Computed values

crystal; space group; system; functional; remark; result; observed
Zr5Pb3As; P63/mcm; -; DFT-r2SCAN; -; "zz component of the Pb electric-field-gradient tensor in its principal axis system 23.8 ×10²¹ V/m²; Pb-site field-gradient asymmetry parameter 0.92; zz component of the As electric-field-gradient tensor in its principal axis system 7.71 ×10²¹ V/m²; As-site field-gradient asymmetry parameter 0.00; As quadrupolar coupling magnitude 57.9 MHz; highest zero-field quadrupole resonance frequency of the As nuclei 29.0 MHz"; -
Rb2CdCl4; I4/mmm; Cl vacancy, site 4e at 0 0 0.16; r2SCAN+rVV10 with HSE06 band edges; -; "N_unpaired (q = +1) 0.00; N_unpaired (q = 0) 1; N_unpaired (q = -1) 0.00"; -
ZrTiAu₄; P4/mmm; -; DFT-r2SCAN; -; "reflectance at a wavelength of 450 nm 45 %; reflectance at a wavelength of 550 nm 51 %; reflectance at a wavelength of 633 nm 50 %; reflectance at a wavelength of 650 nm 51 %"; -
NiPd2Zn; Fm-3m; (331) surface; DFT-r2SCAN; -; WF 4.5 eV; -
CdSnGe₂P₄; I4̄; -; PET-OMat-S (machine-learned potential); -; heat of formation 0.1 eV atom⁻¹; -
K₄MgU₃O₁₂; Im3̄m; -; DFT-r2SCAN; -; "3p-projected electron count per K site in the occupied bands 6.0; normalized first moment of the occupied K 3p projected density of states about the VBM -11.55 eV; 6d-projected electron count per U site in the occupied bands 1.8; normalized first moment of the occupied U 6d projected density of states about the VBM -2.93 eV; 5f-projected electron count per U site in the occupied bands 2.5; normalized first moment of the occupied U 5f projected density of states about the VBM -1.65 eV"; -
La₆ScGe₂S₁₄; P3; -; DFT-r2SCAN; -; "La-5d N(E_F) per eV per La atom 0.22; La-4f N(E_F) per eV per La atom 0.087; Sc-3d N(E_F) per eV per Sc atom 0.65; Ge-4s N(E_F) per eV per Ge atom 0.31; Ge-4p N(E_F) per eV per Ge atom 0.011; S-3p N(E_F) per eV per S atom 0.065"; -
Bi3PtO7; C2221; (001) surface, ending in 2 O over BiPt; DFT-r2SCAN; -; WF 5.3 eV; -
barium borophosphate (BaBPO₅); P3₂21; p-type carriers; HSE06+SOC; -; "highest power factor normalised by the relaxation time at room temperature 8.2 ×10¹⁰ W/(m K² s); highest power factor normalised by the relaxation time at 600 K 12 ×10¹⁰ W/(m K² s); highest power factor normalised by the relaxation time at 900 K 12 ×10¹⁰ W/(m K² s)"; -
V₄Al₃; I4/mmm; -; DFT-r2SCAN; -; heat of formation -0.2 eV atom⁻¹; -
Ce₂PtSi₂; C2/m; -; DFT-r2SCAN; -; heat of formation -1.0 eV atom⁻¹; -
C16H15BrN2OS2; P-1; -; r2SCAN+rVV10; -; calculated electronic band gap 2.2 eV; -
MnFe4Pd2Ni; P4/mmm; -; PBEsol+DMFT; -; "maximum PM-phase persistent d-shell moment 2.582 μ_B; max. instantaneous d moment 3.107 μ_B"; -
Mg₂TaN₃; C2/m; W_Ta; r2SCAN with HSE06 band edges; further charges may be stable; "zero-phonon transition energy for hole capture by the q = 0 defect 1.80 eV; E_rel (h⁺ capture at q = 0) 0.63 eV; average phonon energy for hole capture in charge state 0 68 meV; luminescence band maximum for radiative capture of a hole by the defect with charge 0 1.16 eV; emission FWHM at room temperature for hole capture in charge state 0 0.52 eV"; -
Li₂NiFe₂O₅; C2/c; -; r2SCAN+U; -; heat of formation -1.8 eV atom⁻¹; -
dicalcium magnesium disilicate (Ca₂MgSi₂O₇); P2₁/c; -; r2SCAN shifted to the HSE06 gap; -; "589 nm index of refraction with vibration direction approximately normal to (100) 1.66; RI at 589 nm (along b) 1.67; RI at 589 nm (3° from the c axis) 1.67"; Ca2MgSi2O7 (åkermanite, P-421m): refractive index = 1.632 (single crystal, at 589 nm, in the basal plane, synthetic)
Pt₇Sb; Fm3̄m; -; r2SCAN with the coupling to phonons; -; γ (r2SCAN) 41.60 mJ/(mol K²); -
Ba2CuGeSi2; Fmmm; -; phonons alone in PBEsol, at 300 K; -; electronic mean free path ℓ at room temperature 4.8 nm; -
Rb₂Mg₃CdF₁₂; R3̄m; -; DFT-r2SCAN; -; net magnetic moment μ 0.1 μB per atom; -
PaBr₁₁; P1̄; -; DFT-HSE06; -; "calculated direct band gap 2.90 eV; calculated band-gap energy (incl. SOC) 2.78 eV; calculated minimum vertical band gap in the presence of SOC 2.85 eV"; -
Cu2InGa3; P-4m2; -; DFT-r2SCAN; metallic, and in good metals electrons carry most of the heat; "K/μ 2.51; longitudinal speed of sound 4.20 km/s; transverse sound velocity 2.14 km/s; average sound velocity 2.40 km/s; Debye temp. 277 K; minimum lattice thermal conductivity 0.71 W m-1 K-1"; -
Ag3SeF2; Immm; -; r2SCAN+rVV10; -; cell volume per atom 16 Å³/atom; -
YRh₆Si₄; P6̄m2; neutral V_Si (9-fold site), 33-atom supercell; HISS; -; electronic density of states near the Fermi level (within about 0.4 eV) 0.292 states/eV per atom; -
orthorhombic CuFe₂S₃; -; -; DFT-r2SCAN; -; incompressibility 70 GPa; bulk modulus = 55.3 GPa (orthorhombic cubanite, single crystal, 300 K, single-crystal X-ray compression)
β-strontium imide; -; Na_Sr, defect formation energy minimized over growth conditions; r2SCAN with HSE06 band edges; further charges may be stable; "E_f(q = +1, E_F = E_VBM) 1.88 eV; E_f(q = -1, E_F = E_VBM) 2.53 eV"; -
SrMg₂Rh; R3m; -; DFT-PBEsol; -; cell volume per atom 25 Å³/atom; -
YAg₃Al₂; Cmcm; -; DFT-r2SCAN; -; "plasma energy 4.17 eV; root-mean-square Fermi velocity 5.10 ×10⁵ m/s; resistivity–mean free path product (ρλ) 16.4 ×10⁻¹⁶ Ω m²; minimum plasma frequency 3.90 eV; maximum plasma frequency 4.34 eV; ρ × λ (best axis) 15.2 ×10⁻¹⁶ Ω m²"; -
Mg₃In₂F₈; C2/m; n-type conduction; r2SCAN+SOC; -; "thermoelectric power at 900 K and a carrier density of 1e+18 cm⁻³ -718 uV/K; thermoelectric power at 900 K and a carrier density of 1e+19 cm⁻³ -520 uV/K; thermoelectric power at 900 K and a carrier density of 1e+20 cm⁻³ -323 uV/K; thermoelectric power at 900 K and a carrier density of 1e+21 cm⁻³ -134 uV/K"; -
Y₃(BO₃)S₃; P1̄; temperature: 300 K; DFT-r2SCAN; -; "lattice thermal conductivity κ_L of an individual 100 nm crystallite along the a axis 2.8 W m-1 K-1; lattice thermal conductivity along the b axis within a single 100 nm grain 1.9 W m-1 K-1; intragrain lattice thermal conductivity along c for a grain size of 100 nm 2.2 W m-1 K-1"; -
trilithium vanadate (Li₃VO₄); I4̄2m; -; DD-r2SCANH; -; offset of the lowest direct gap above the band gap computed with DD-r²SCANH 0.07 eV; -
CsMnPuCl6; P312; -; r2SCAN+U+rVV10; -; effective mass of electrons 40.00 m₀; -
Na₂SnGeP₂; Pm; -; r2SCAN+rVV10; -; cell volume per atom 23 Å³/atom; -